Compound, Space group, Case, expt., Theory, Result
orthorhombic CuRb2S4V, "Fddd, orthorhombic", -, -, r2SCAN+rVV10, bulk modulus 25 GPa
cubic Br3Mg3Sb, "Pm-3m, cubic", -, -, HSE06, computed least direct gap 1.82 eV
BaAl2O4, I-4, -, "BaAl2O4 (hexagonal, P63): formation enthalpy -2324.2 kJ/mol (298 K)", PBE, formation energy -2.99 eV per atom
cubic CdO, "Fm-3m, cubic", -, "bulk modulus 150 GPa (powder, high-pressure X-ray diffraction)", PBEsol, bulk modulus 146 GPa
tetragonal HLiO, "I4_1/acd, tetragonal", -, "HLiO (tetragonal, P4/nmm): formation enthalpy -485 kJ/mol, or -1.68 eV/atom", HSE06, formation energy -1.60 eV per atom
cubic Co2FeMn, "Fm-3m, cubic", -, -, r²SCAN, largest atomic moment 3.15 μB; magnetisation 2.31 T; size of the spin polarisation at Fermi level 21 %; lead of parallel spins over the best other order 244 meV per magnetic atom
tetragonal F7K3Mg2, "I4/mmm, tetragonal", -, -, "a learned potential, on slabs that it relaxed and DFT didn't", "mean surface energy of the equilibrium shape, from slabs that a learned potential relaxed and DFT didn't 0.41 J/m²; share of the equilibrium shape on its main form of face, from slabs that a learned potential relaxed and DFT didn't 53 %; flatness of the equilibrium shape, from slabs that a learned potential relaxed and DFT didn't 2.09; elongation of the equilibrium shape, from slabs that a learned potential relaxed and DFT didn't 1; sphericity of the equilibrium shape, from slabs that a learned potential relaxed and DFT didn't 0.77"
cubic GePtZn6, "Fm-3m, cubic", "wavelength: 532, thickness: 10", -, PBEsol, least plasma energy over polarisations 7.30 eV; reflectance at 532 nm 77 %; plasmonic quality −ε1/ε2 at 532 nm 1.29; lightness L* 90; redness a* -2; yellowness b* 4